Task: estimate the r2SCAN+rVV10 result for a-SnAsSbTe (atomic ratio Sn:As:Sb:Te = 10:50:7:33) (remark: a learned potential made the glass).
Answer: volumetric mass density 5.56 g/cc

Task: estimate the r2SCAN result for monoclinic AgGa<sub>2</sub>Al<sub>6</sub> in No. 15.
Answer: volume per atom 17.6 A^3/atom

Q: What does HSE06 give for the (10-10) rhombohedral Bi<sub>3</sub>ScO<sub>6</sub> surface in No. 148 (terminated by Bi over Bi, O (out of 3 O), O, 2 O (out of 3 O) and BiO, from the bulk band edges)?
A: The surface ionization potential is 5.32 eV.

Q: What does r2SCAN shifted to the HSE06 gap+SOC give for Bi2SF4 in P42/mnm?
A: The index of refraction at 589 nm for light polarized perpendicular to the c-axis is 3.82 and the refractive index along the c axis at 589 nm is 3.00.

Task: estimate the LDA (VWN) result for tetragonal LaBiO<sub>2</sub>Te in No. 107.
Answer: m<sub>e</sub>* 0.16 m₀

Task: estimate the r2SCAN result for hexagonal LaInO<sub>3</sub> in No. 194.
Answer: hull distance 30 meV/atom, cohesive energy (E<sub>coh</sub>) 5.74 eV atom⁻¹ and crystal density 6.38 g/cc

Task: estimate the r2SCAN result for monoclinic Ti<sub>2</sub>Nb<sub>3</sub>Zn<sub>2</sub> in No. 12 (remark: metallic, and in good metals electrons carry most of the heat).
Answer: bulk modulus divided by modulus of rigidity 2.99, speed of sound (longitudinal) 5.14 km s⁻¹, transverse sound velocity 2.47 km s⁻¹, average elastic wave velocity v<sub>m</sub> 2.78 km s⁻¹, Debye temperature (Θ<sub>D</sub>) 324 K and minimum lattice thermal conductivity 0.86 W/(m·K)

Q: What does HSE06 give for Sr2CrNbO6 in Fm-3m?
A: The computed E<sub>g</sub> (direct) is 3.60 eV.

Q: What does AM05 give for Co3O4 in Fd-3m (remark: without LO-TO splitting)?
A: The maximum zone-center phonon frequency (no LO-TO splitting) is 629 1/cm.
When it is measured, the highest zone-centre phonon is 694 cm⁻¹ (spinel, powder, Raman spectroscopy).

Task: estimate the r2SCAN+SOC result for holes in AgGaP2S6 in C2.
Answer: highest power factor normalised by the relaxation time at 300 K 14 ×10¹⁰ W/(m K² s), highest power factor normalised by the relaxation time at 600 K 25 ×10¹⁰ W/(m K² s) and highest power factor normalised by the relaxation time at 900 K 30 ×10¹⁰ W/(m K² s)

Q: What does a fit to the RPA's screening (on r2SCAN's bands) give for monoclinic Cd<sub>2</sub>Ge<sub>2</sub>As<sub>3</sub>P in No. 5?
A: The inverse screening length is 1.19 Å⁻¹.

Q: What does r2SCAN+rVV10 give for I-42d AgInSe2(110) on Pnma LaYO3(100)?
A: The work of separation W<sub>sep</sub> is 1.08 J m-2, the smallest cross-interface atomic separation is 2.07 Å and the interfacial dipole is 1.04 eV.

Q: What does r2SCAN give for orthorhombic ZrTa<sub>5</sub> in No. 65?
A: The lightness (L*) is 71, the a* is 17, the yellowness (b*) is 3 and the chroma (C*<sub>ab</sub>) is 18.

Task: estimate the r2SCAN+rVV10 result for Ta<sub>5</sub>Si<sub>3</sub>(101) with an YPt<sub>3</sub>(111) overlayer.
Answer: work of separation W<sub>sep</sub> 3.92 J m-2, smallest cross-interface atomic separation 2.42 Å and contact potential difference 0.08 eV

Q: What does r2SCAN give for orthorhombic Ba<sub>3</sub>Pt<sub>3</sub>Zn in No. 63?
A: The volume per atom is 27.2 A^3/atom.

Q: What does PBEsol give for trigonal Sc<sub>2</sub>O<sub>2</sub>Se in No. 164?
A: The volume per atom is 14.0 A^3/atom.

Q: What does r2SCAN give for hexagonal Au<sub>3</sub>InSb in No. 187?
A: The DOS near E<sub>F</sub> (about ±0.2 eV) is 0.487 states/eV per atom.

Task: estimate the r2SCAN result for monoclinic MoNiRu in No. 11.
Answer: reflectance (λ = 450 nm) 66 %, reflectance (λ = 550 nm) 64 %, reflectance (λ = 633 nm) 64 % and reflectance (λ = 650 nm) 64 %

Q: What does HSE06 give for monoclinic Mn<sub>5</sub>Ti<sub>3</sub>O<sub>16</sub> in No. 8?
A: The computed energy band gap is 3.28 eV.

Task: estimate the r2SCAN result for LaNiSi2 in Cmcm.
Answer: volume per atom 18.0 A^3/atom

Task: estimate the r2SCAN+U result for cubic Ba<sub>4</sub>NpZr<sub>3</sub>O<sub>12</sub> in No. 229.
Answer: ⟨V<sub>Bader</sub>⟩(Ba) 23.3 Å³, ⟨V<sub>Bader</sub>⟩(Np) 15.3 Å³, ⟨V<sub>Bader</sub>⟩(Zr) 10.0 Å³ and ⟨V<sub>Bader</sub>⟩(O) 14.3 Å³

Q: What does r2SCAN+rVV10 and r2SCAN give for BOS in P1?
A: The maximum e<sub>33</sub> over all directions is 0.19 C/m², the maximum thickness-mode electromechanical coupling coefficient k_t² is 5.9 % and the maximum effective transverse piezoelectric coefficient e<sub>31</sub>,f is 0.50 C/m².

Task: estimate the r2SCAN result for cubic LiZr<sub>8</sub>CoPd<sub>8</sub>Pb<sub>8</sub> in No. 216.
Answer: volume per atom 21.0 A^3/atom

Task: estimate the r2SCAN and r2SCAN+rVV10 result for orthorhombic AgPSe<sub>2</sub> in No. 19.
Answer: static k value 9.7